Simulation summary

r²SCAN run on Fe2CaSiP [I4mm, No. 107] finished: computed band gap = 0.0 eV
r²SCAN run on Al4PtGe5 [P-1, No. 2] finished: volume = 20 Å³/atom
r²SCAN run on Zr5ScC6 [C2/m, No. 12] finished: resistivity times mean free path along worst axis = 18.7 ×10⁻¹⁶ Ω m²
HSE06 with spin–orbit coupling run on AlBa2SbO6 [Fm-3m, No. 225], hole-type charge carriers finished: Seebeck coefficient at 900 K (doping 1e+18 per cm³) = 847 μV/K, Seebeck coefficient at 900 K (doping 1e+19 per cm³) = 648 μV/K, Seebeck coefficient at 900 K (doping 1e+20 per cm³) = 450 μV/K, Seebeck coefficient at 900 K (doping 1e+21 per cm³) = 255 μV/K
r²SCAN+rVV10 run on Lu2Ca2NaAsSe2S2 [C2/m, No. 12] finished: computed least direct gap = 1.12 eV
r²SCANh run on MgHg8Zn7O16 [C2/m] finished: computed band gap = 2.1 eV
r²SCAN+U run on CrGaNa2O4 [P2/m, No. 10] finished: electron mass (along b) = 1.1 m_e, electron mass (at 2° from a) = 1.2 m_e, electron mass (at 2° from the normal to the ab plane) = 8.2 m_e
r²SCAN run on Ag4Mg3La [R-3m, No. 166] finished: wavelength (dip in reflectance) = 480 nm, reflectance (dip in reflectance) = 63 %
r²SCAN+rVV10 run on 1L-GeS contacted by Pd(110) (remark: the sheet didn't stay whole) finished: unrelaxed work of separation = 3.80 J/m², spacing = 1.24 Å, work function of the contact = 4.84 eV, change of vacuum level on adding the sheet = -0.0911 eV
r²SCAN+rVV10 run on La2Tc2Cl [P63/mmc] finished: interband ε2 (3 eV) = 19, interband ε2 (5 eV) = 8.2
r²SCAN run on La2ScZrPt2 [Ibam] finished: computed band gap = 0.0 eV
HSE06 run on Tl3SbS3 [R3m] finished: computed band gap = 1.9 eV; vs expt.: band gap = 1.78 eV (optical spectroscopy)
r²SCAN+U run on NbNiSr2O6 [I4/m, No. 87] finished: formation energy = -2.7 eV/atom
r²SCAN run on CuRh2 [P-3m1, No. 164] finished: electrons per atom (filled shells, Rh 4d) = 8.2, band centre from the Fermi level (filled shells, Rh 4d) = -3.00 eV, electrons per atom (filled shells, Cu 3d) = 9.7, band centre from the Fermi level (filled shells, Cu 3d) = -2.67 eV
HSE06 run on Zr3O [R-3c, No. 167] finished: density of states within about 0.2 eV of the Fermi level = 0.256 states/eV per atom
r²SCAN run on Ga4Ir5La2 [Fmmm, No. 69] finished: formation energy = -0.7 eV/atom
r²SCAN run on NbTa3C [C2/m, No. 12] finished: formation energy = -0.4 eV/atom
r²SCAN run on C54 TiSi2 [Fddd, No. 70], interstitial C (C(i)) diffusion finished: migration barrier (along [1 0 0]) = 1.01 eV, upper bound on the migration barrier (within the (0 1 0) plane) = 1.03 eV, upper bound on the migration barrier (in all three dimensions) = 1.07 eV
r²SCAN run on Ag3(SO4)F [P-43m] finished: mean phonon frequency (Ag) = 70 cm-1, mean phonon frequency (S) = 655 cm-1, mean phonon frequency (O) = 480 cm-1, mean phonon frequency (F) = 198 cm-1
r²SCAN run on Zr3C2O [C2/m, No. 12] finished: electron phonon coupling lambda = 0.42, three lowest branches share of lambda = 8 %, superconducting temperature = 0.87 K, superconducting temperature anisotropic = 0.93 K, superconducting temperature by McMillan's formula = 1.0 K, superconducting temperature by Allen and Dynes formula = 1.0 K
r²SCAN+rVV10 run on 6R-TaSe2 finished: nearest neighbours (Ta–Se) = 2.59 Å
r²SCAN run on InP finished: Frohlich coupling (hole) = 0.29, Frohlich coupling (electron) = 0.12
r²SCAN run on Cu3MnS4 [I-42m] finished: computed band gap = 0.0 eV
HSE06 run on Sn3O4 [P21/c], Ti substituting for Sn (6-fold site), 1 in 12 finished: computed widest gap near the Fermi level = 2.521 eV, computed gap between filled and empty levels = 2.521 eV; vs expt.: Sn3O4 (P21/c): band gap = 2.61 eV (nanostructure, diffuse reflectance)
r²SCAN run on InCu3La3 [Cmcm, No. 63] finished: formation energy = -0.3 eV/atom
r²SCAN with spin–orbit coupling run on half-Heusler BiCoZr (remark: The undoped crystal's own electrons and holes change the coefficient by 10 μV/K or more up to 10¹⁹ per cm³ at 900 K, and the second set's often at heavier doping and lower temperature too. Those values hang on the gap, and on giving electrons and holes the same relaxation time. HSE06 gives these bands a gap of 1.24 eV) finished: undoped Seebeck coefficient (600 K) = 32 μV/K, undoped Seebeck coefficient (900 K) = -37 μV/K
r²SCAN+U run on In2FeLi3O6 [C2/m, No. 12] finished: mean electron effective mass = 5.60 m_e
r²SCAN+rVV10 run on ordered TlI0.4Cl0.6 [C2/m, No. 12] finished: volume = 36 Å³/atom
r²SCAN run on FeScGe [P-62m, No. 189] finished: log moment slope with log volume = 0.65, hydrostatic bulk modulus = 110 GPa
r²SCAN+rVV10 run on amorphous Ge43As9Te25Se23 (remark: a learned potential made the glass) finished: density = 5.082 g/cm³, Young's modulus = 28.120 GPa, mean coordination = 2.943, mean bond length = 2.556 Å, formation energy = -0.018 eV/atom
r²SCAN+D3(BJ) run on InYCl6 [C2, No. 5] finished: median energy of the optical transitions = 9.209 eV
HSE06 run on benitoite-type SnBaSi3O9, Sb dopant on a Sn site finished: transition level above valence band (+1/-1) = 4.32 eV, transition level below conduction band (+1/-1) = 1.48 eV